Calculated properties

1. indium gallium oxide (InGaO3) in R-3: r²SCAN band gap's slope at 300 K -0.73 meV/K, band gap's zero point shift -442 meV, band gap's shift at 300 K -556 meV, band gap's change from 0 to 300 K -114 meV, mean electronic permittivity 4.30
2. magnesium zinc sulfide (MgZn2S3) in Cmc21: r²SCAN band gap's slope at 300 K (by vibrations at a fixed lattice) -0.57 meV/K, band gap's zero point shift (by vibrations at a fixed lattice) -142 meV, band gap's shift at 300 K (by vibrations at a fixed lattice) -257 meV
3. hexagonal lithium peroxide: r²SCAN band gap's slope at 300 K (by vibrations at a fixed lattice) -0.84 meV/K, band gap's zero point shift (by vibrations at a fixed lattice) -1059 meV, band gap's shift at 300 K (by vibrations at a fixed lattice) -1149 meV
4. bismuth gallium oxide (BiGaO3) in Pcca: r²SCAN band gap's slope at 300 K (by thermal expansion) 0.01 meV/K, band gap's zero point shift (by thermal expansion) -1 meV, band gap's shift at 300 K (by thermal expansion) 2 meV
5. Al4Sb3As in P-43m: r²SCAN band gap's slope at 300 K (by vibrations at a fixed lattice) -0.33 meV/K, band gap's zero point shift (by vibrations at a fixed lattice) -48 meV, band gap's shift at 300 K (by vibrations at a fixed lattice) -119 meV
6. chalcopyrite silver aluminium sulfide in I-42d: r²SCAN band gap's slope at 300 K (by thermal expansion) -0.04 meV/K, band gap's zero point shift (by thermal expansion) -22 meV, band gap's shift at 300 K (by thermal expansion) -25 meV
7. rhombohedral BaTiO3 in R3m: r²SCAN band gap's slope at 300 K -0.34 meV/K, band gap's zero point shift -442 meV, band gap's shift at 300 K -489 meV, band gap's change from 0 to 300 K -47 meV, mean electronic permittivity 5.30; vs measured: BaTiO3 (tetragonal perovskite, P4mm): electronic permittivity = 5.3 (single crystal, ellipsometry)
8. NaCl-type strontia: r²SCAN band gap's slope at 300 K -0.38 meV/K, band gap's zero point shift -352 meV, band gap's shift at 300 K -397 meV, band gap's change from 0 to 300 K -45 meV, mean electronic permittivity 3.50; vs measured: electronic permittivity = 3.2 (rock-salt)
9. mercury cadmium sulfide (HgCd3S4) in P-43m: r²SCAN band gap's slope at 300 K -0.22 meV/K, band gap's zero point shift -82 meV, band gap's shift at 300 K -119 meV, band gap's change from 0 to 300 K -37 meV, mean electronic permittivity 6.30